Computed values

Task: estimate the GGA-PBEsol result for B1 SrSe.
Answer: Voigt-Reuss-Hill Poisson ratio ν_VRH 0.235, polycrystalline longitudinal sound velocity 4.268 km/s, polycrystalline shear wave velocity 2.512 km/s and Debye temperature derived from elastic moduli 267.1 K

Q: What does r²SCAN give for orthorhombic Co3Pt3Al2 (No. 69) (NM calculation)?
A: The atomic volume is 13 Å³/atom.

Task: estimate the GGA-PBE result for hexagonal LaBe2 (No. 191).
Answer: net magnetization 0.0 μB/atom

Q: What does BLYP give for tetragonal ordered Ga0.5Al0.5Sb (No. 115)?
A: The hole conductivity effective mass (directional harmonic mean) is 0.088 m₀.

Q: What does r²SCAN give for hexagonal LaB3N4 (No. 187)?
A: The ion-clamped dielectric constant is 4.99, the lowest zone-centre optical mode frequency is 196 cm^-1, the highest phonon frequency at Γ with the non-analytical term correction is 1403 cm^-1 and the mean polar phonon frequency is 237 cm^-1.

Q: What does r²SCAN+rVV10 give for cubic Nb4Mo3Pd (No. 229)?
A: The width of the photon-energy range with indefinite permittivity is 0.00 eV, the C*ab is 3, the CIE L* is 84, the a* is 3, the CIE b* is 2 and the lowest of the three principal plasma energies is 5.57 eV.

Q: What does r²SCAN give for monoclinic PdSeS (No. 9) (remark: without LO-TO splitting)?
A: The maximum zone-center phonon frequency (no LO-TO splitting) is 330 cm^-1.

Task: estimate the r²SCAN result for orthorhombic Ni5CdP3 (No. 63).
Answer: density ρ 7.11 g/cm^3, E_coh 4.21 eV/atom and N(EF) 0.47 per eV per atom

Q: What does r²SCAN+rVV10 give for monoclinic Mg2CrV2O6 (No. 5)?
A: The atomic volume is 10 Å³/atom.

Q: What does r²SCAN, harmonic give for rhombohedral W2Te3O15 (No. 167) (element: Te)?
A: The lowest optical phonon frequency ω_opt(Γ) in r2SCAN (< 0 if imaginary) is 73 cm^-1, the highest Γ-point phonon frequency without LO-TO splitting (r2SCAN) is 978 cm^-1, the r2SCAN frequency of the softest cell-doubling mode (imaginary shown as negative) is 37 cm^-1, the largest imaginary phonon frequency (r2SCAN, given as negative, 0 if none) is 0 cm^-1, the phonon cutoff frequency from r2SCAN is 978 cm^-1 and the ⟨ωph⟩ (r2SCAN) is 412 cm^-1.

Task: estimate the r²SCAN result for K on Ba's site in Ba2RhTaO6 (Fm-3m).
Answer: RT width of the acceptor PL band 0.51 eV and defect Huang-Rhys factor S 7.2

Task: estimate the G0W0 with spin-orbit coupling result for tetragonal TeO2 (No. 92).
Answer: calculated Eg 5.2 eV
When it is measured, the optical gap is 3.75 eV (α).

Task: estimate the r²SCAN result for GdPdAuIn (R-3m).
Answer: atomic volume 21 Å³/atom

Q: What does r²SCAN+U give for triclinic NaTiCl5 (No. 1)?
A: The atomic volume is 31 Å³/atom.

Q: What does GGA-PBE give for tetragonal Cu2BeZn (No. 123) (wavelength: 800, thickness: 10)?
A: The lowest of the three principal plasma energies is 7.71 eV, the R at 800 nm is 92 %, the Q_LSP (−ε′/ε″) at 800 nm is 3.51, the CIE L* is 89, the a* is 8 and the CIE b* is 35.

Q: What does GGA-PBEsol give for LiF?
A: The CBM effective mass is 0.89 m₀.

Q: What does r²SCAN give for tetragonal BiPO4 (No. 141)?
A: The atomic volume is 13 Å³/atom.
Experiment gives BiPO4 (P21/m) a volume of 13.44 Å³/atom (diffraction).

Task: estimate the MACE-MPA-0 (machine-learned potential) result for Ru3Cu (P-6m2).
Answer: GH 123.3 GPa, VRH Young's modulus 318.6 GPa, single-crystal elastic constant C11 465.1 GPa, single-crystal elastic constant C12 168.2 GPa, single-crystal elastic constant C13 156.4 GPa and single-crystal elastic constant C33 410.6 GPa

Task: estimate the WC result for monoclinic Ge6SeTe5 (No. 8) ((001) in-plane biaxial strain of -1%).
Answer: calculated Eg (direct) 0.671 eV

Q: What does r²SCAN give for CaIrO3-type NaMgF3?
A: The atomic volume is 11 Å³/atom.
Experimentally, NaMgF3 (Pnma) has a volume of 11.18 Å³/atom (293 K, diffraction).

Q: What does r²SCAN give for orthorhombic ErAlO3 (No. 62)?
A: The atomic volume is 10 Å³/atom.

Task: estimate the GGA-PBE result for rhombohedral ordered Na0.5Li0.5Cl (No. 166).
Answer: lowest optical phonon frequency at Γ (imaginary shown as negative) 105.9 cm^-1, average high-frequency dielectric constant 2.693, polarization-averaged long-wavelength refractive index 1.641 and optical birefringence (extraordinary minus ordinary) -0.003

Q: What does PET-MAD-S 1.6 (machine-learned potential) give for Ti2CuAl (I4/mmm)?
A: The GH is 55.28 GPa, the VRH Young's modulus is 143.6 GPa, the single-crystal elastic constant C11 is 170.9 GPa, the single-crystal elastic constant C12 is 65.66 GPa, the single-crystal elastic constant C13 is 109.5 GPa and the single-crystal elastic constant C33 is 176.2 GPa.

Q: What does r²SCAN give for CsCl-type TiRh?
A: The formation energy per atom is -0.8 eV/atom.
When TiRh (phase not stated) is measured, the formation enthalpy is -143 kJ/mol (calorimetry at 1400 K, high-temperature mixing calorimetry).